Simulation summary

According to r2SCAN+rVV10, SnBrF (Pnma) has a frequency of the highest optical mode at q = 0 neglecting LO–TO splitting of 320 cm⁻¹, a wavenumber of the most intense Raman band in the 120–400 cm⁻¹ region of 156 cm⁻¹, a scattering efficiency S of the strongest band at Raman shifts from 120 to 400 cm⁻¹ of 1532.7 10⁻⁹ per cm and steradian, a total Raman scattering efficiency in the 120–400 cm⁻¹ range (excluding LO modes) of 1771.3 10⁻⁹ per cm and steradian and an area of the most intense Raman band in the 120–400 cm⁻¹ range as a percentage of the full-spectrum area of 56 %.
Experimentally, CaWO4 (I41/a) has a highest zone-centre phonon of 911 cm⁻¹ (room-temperature Raman scattering). At the r2SCAN level, CaWO4 (I4_1/a, no. 88) shows a frequency of the highest optical mode at q = 0 neglecting LO–TO splitting of 925 cm⁻¹, a wavenumber of the most intense Raman band in the 120–400 cm⁻¹ region of 333 cm⁻¹, a scattering efficiency S of the strongest band at Raman shifts from 120 to 400 cm⁻¹ of 133.5 10⁻⁹ per cm and steradian, a total Raman scattering efficiency in the 120–400 cm⁻¹ range (excluding LO modes) of 298.6 10⁻⁹ per cm and steradian and an area of the most intense Raman band in the 120–400 cm⁻¹ range as a percentage of the full-spectrum area of 15 %.
At the r2SCAN+rVV10 level, Na2HfCl6 (P-31m) shows a frequency of the highest optical mode at q = 0 neglecting LO–TO splitting of 321 cm⁻¹, a wavenumber of the most intense Raman band in the 120–400 cm⁻¹ region of 188 cm⁻¹, a scattering efficiency S of the strongest band at Raman shifts from 120 to 400 cm⁻¹ of 95.4 10⁻⁹ per cm and steradian, a total Raman scattering efficiency in the 120–400 cm⁻¹ range (excluding LO modes) of 251.7 10⁻⁹ per cm and steradian and an area fraction of the most intense Raman band in the 120–400 cm⁻¹ range among all bands above 50 cm⁻¹ (excluding longitudinal modes) of 37 %.
At the r2SCAN+rVV10 level, Cs2SF6 (P-3m1) shows a frequency of the highest optical mode at q = 0 neglecting LO–TO splitting of 527 cm⁻¹.
At the r2SCAN level, BaPo(BO3)2 (R-3) shows a frequency of the highest optical mode at q = 0 neglecting LO–TO splitting of 1227 cm⁻¹, a wavenumber of the most intense Raman band in the 120–400 cm⁻¹ region of 384 cm⁻¹, a scattering efficiency S of the strongest band at Raman shifts from 120 to 400 cm⁻¹ of 248.5 10⁻⁹ per cm and steradian, a total Raman scattering efficiency in the 120–400 cm⁻¹ range (excluding LO modes) of 351.8 10⁻⁹ per cm and steradian and an area of the most intense Raman band in the 120–400 cm⁻¹ range as a percentage of the full-spectrum area of 48 %.
According to r2SCAN+rVV10, Cs2NaRhF6 (Fm-3m) has a frequency of the highest optical mode at q = 0 neglecting LO–TO splitting of 518 cm⁻¹, a position of the strongest Raman peak of 218 cm⁻¹, a Raman scattering efficiency of the strongest peak above 50 cm⁻¹ of 60.8 10⁻⁹ per cm and steradian, a total Raman dS/dΩ (non-LO modes with ω > 50 cm⁻¹) of 124.1 10⁻⁹ per cm and steradian and a contribution of the strongest Raman mode to the total peak area above 50 cm⁻¹ (without longitudinal optical modes) of 49 %.
At the r2SCAN level, K2TeF6 (P-3) shows a frequency of the highest optical mode at q = 0 neglecting LO–TO splitting of 513 cm⁻¹.
According to r2SCAN+rVV10, Tl2ThCl6 (R-3, no. 148) has a frequency of the highest optical mode at q = 0 neglecting LO–TO splitting of 305 cm⁻¹, a wavenumber of the most intense Raman band in the 120–400 cm⁻¹ region of 122 cm⁻¹, a scattering efficiency S of the strongest band at Raman shifts from 120 to 400 cm⁻¹ of 258.1 10⁻⁹ per cm and steradian, a total Raman scattering efficiency in the 120–400 cm⁻¹ range (excluding LO modes) of 419.6 10⁻⁹ per cm and steradian and an area of the most intense Raman band in the 120–400 cm⁻¹ range as a percentage of the full-spectrum area of 30 %.
At the r2SCAN level, LaZn2Sn2 (I4/mmm, no. 139) shows a frequency of the highest optical mode at q = 0 neglecting LO–TO splitting of 239 cm⁻¹, a lowest optical phonon frequency of 65 cm⁻¹ and a frequency ω for in-phase motion of lanthanum and its periodic copies of 66 cm⁻¹.
According to r2SCAN, fcc NbH2 has a frequency of the highest optical mode at q = 0 neglecting LO–TO splitting of 1294 cm⁻¹, a lowest optical phonon frequency of 1059 cm⁻¹ and a local-mode frequency of hydrogen with the rest of the lattice clamped of 1177 cm⁻¹.
At the r2SCAN level, K3TeO4F (P-43m, no. 215) shows a frequency of the highest optical mode at q = 0 neglecting LO–TO splitting of 805 cm⁻¹, a wavenumber of the most intense Raman band in the 120–400 cm⁻¹ region of 308 cm⁻¹, a scattering efficiency S of the strongest band at Raman shifts from 120 to 400 cm⁻¹ of 45.0 10⁻⁹ per cm and steradian, a total Raman scattering efficiency in the 120–400 cm⁻¹ range (excluding LO modes) of 80.8 10⁻⁹ per cm and steradian and an area of the most intense Raman band in the 120–400 cm⁻¹ range as a percentage of the full-spectrum area of 17 %.
Measurements on InNbO4 (P2/c) find a highest zone-centre phonon of 817 cm⁻¹ (powder, Raman spectroscopy). According to r2SCAN, InNbO4 (P2/c, no. 13) has a frequency of the highest optical mode at q = 0 neglecting LO–TO splitting of 807 cm⁻¹, a wavenumber of the most intense Raman band in the 120–400 cm⁻¹ region of 349 cm⁻¹, a scattering efficiency S of the strongest band at Raman shifts from 120 to 400 cm⁻¹ of 147.0 10⁻⁹ per cm and steradian, a total Raman scattering efficiency in the 120–400 cm⁻¹ range (excluding LO modes) of 628.8 10⁻⁹ per cm and steradian and an area of the most intense Raman band in the 120–400 cm⁻¹ range as a percentage of the full-spectrum area of 12 %.
According to r2SCAN, CsPdH (Cmcm) has a frequency of the highest optical mode at q = 0 neglecting LO–TO splitting of 1475 cm⁻¹, a ν (strongest IR line) of 1267 cm⁻¹, an IR intensity ratio I_max/ΣI of 52 %, an integrated molar absorption coefficient of the strongest IR line of 113 km/mol per formula unit and a ΣI_IR/V (all modes) of 2.73 km/mol per Å³.
According to r2SCAN, Ta2MoH2 (C2, no. 5) has a frequency of the highest optical mode at q = 0 neglecting LO–TO splitting of 1484 cm⁻¹, a lowest optical phonon frequency of 94 cm⁻¹ and a local-mode frequency of hydrogen with the rest of the lattice clamped of 1326 cm⁻¹.
At the r2SCAN level, rhombohedral KIO3 (R3m, no. 160) shows a frequency of the highest optical mode at q = 0 neglecting LO–TO splitting of 746 cm⁻¹, a scattering efficiency S of the strongest band at Raman shifts from 120 to 400 cm⁻¹ of 68.7 10⁻⁹ per cm and steradian, a total Raman scattering efficiency in the 120–400 cm⁻¹ range (excluding LO modes) of 162.0 10⁻⁹ per cm and steradian and an area of the most intense Raman band in the 120–400 cm⁻¹ range as a percentage of the full-spectrum area of 2 %.
At the r2SCAN level, Ba2LuNbO6 (Fm-3m) shows a frequency of the highest optical mode at q = 0 neglecting LO–TO splitting of 803 cm⁻¹, a wavenumber of the most intense Raman band in the 120–400 cm⁻¹ region of 382 cm⁻¹, a scattering efficiency S of the strongest band at Raman shifts from 120 to 400 cm⁻¹ of 54.1 10⁻⁹ per cm and steradian, a total Raman scattering efficiency in the 120–400 cm⁻¹ range (excluding LO modes) of 54.1 10⁻⁹ per cm and steradian and an area of the most intense Raman band in the 120–400 cm⁻¹ range as a percentage of the full-spectrum area of 16 %.
At the r2SCAN+rVV10 level, YAlO3 (R-3c, no. 167) shows a frequency of the highest optical mode at q = 0 neglecting LO–TO splitting of 788 cm⁻¹, a wavenumber of the most intense Raman band in the 120–400 cm⁻¹ region of 371 cm⁻¹, a scattering efficiency S of the strongest band at Raman shifts from 120 to 400 cm⁻¹ of 74.3 10⁻⁹ per cm and steradian, a total Raman scattering efficiency in the 120–400 cm⁻¹ range (excluding LO modes) of 101.4 10⁻⁹ per cm and steradian and an area of the most intense Raman band in the 120–400 cm⁻¹ range as a percentage of the full-spectrum area of 63 %.
According to r2SCAN, SrHI (P4/nmm) has a frequency of the highest optical mode at q = 0 neglecting LO–TO splitting of 914 cm⁻¹, a ν (strongest IR line) of 743 cm⁻¹, an IR intensity ratio I_max/ΣI of 67 %, an integrated molar absorption coefficient of the strongest IR line of 2161 km/mol per formula unit and a ΣI_IR/V (all modes) of 39.31 km/mol per Å³.
At the r2SCAN level, rhombohedral BiI3 shows a frequency of the highest optical mode at q = 0 neglecting LO–TO splitting of 137 cm⁻¹, a scattering efficiency S of the strongest band at Raman shifts from 120 to 400 cm⁻¹ of 0.0 10⁻⁹ per cm and steradian and a total Raman scattering efficiency in the 120–400 cm⁻¹ range (excluding LO modes) of 0.0 10⁻⁹ per cm and steradian.
According to r2SCAN, K4BeSb2 (R-3m, no. 166) has a frequency of the highest optical mode at q = 0 neglecting LO–TO splitting of 719 cm⁻¹, a ν (strongest IR line) of 719 cm⁻¹, an IR intensity ratio I_max/ΣI of 44 %, an integrated molar absorption coefficient of the strongest IR line of 453 km/mol per formula unit and a ΣI_IR/V (all modes) of 3.58 km/mol per Å³.